Simulation summary

## Fe3 Y1 in #166
r²SCAN+SOC results
spin part of the magnetisation: 1.21 T
expt.: net moment = 1.33 μB/atom (at 2 K, by SQUID magnetometry, on a polycrystal)

## As1 Cr1 Fe1 in #216
r²SCAN+SOC results
spin part of the magnetisation: 0.26 T

## Ni7 Sc1 in #225
r²SCAN+SOC results
spin part of the magnetisation: 0.45 T

## Co8 Nb1 Sc3 in #160
r²SCAN+SOC results
spin part of the magnetisation: 0.60 T

## Ca1 F6 Mn1 Sr1 in #149
r²SCAN+SOC results
spin part of the magnetisation: 0.42 T

## Co2 Sb1 Te1 in #187
r²SCAN+SOC results
spin part of the magnetisation: 0.43 T

## Al20 Cr2 La1 in #227
r²SCAN+SOC results
spin part of the magnetisation: 0.09 T

## Rb2LiCrS4 in Fddd
r²SCAN+SOC results
spin part of the magnetisation: 0.06 T

## Co1 Rh4 V4 in #139
r²SCAN+SOC results
spin part of the magnetisation: 0.12 T

## Co7 Ni9 in #221
r²SCAN+SOC results
spin part of the magnetisation: 1.35 T

## Mn1 Ni4 Rh1 in #12
r²SCAN+SOC results
spin part of the magnetisation: 1.21 T

## Co2 Ir1 V1 in #123
r²SCAN+SOC results
spin part of the magnetisation: 0.42 T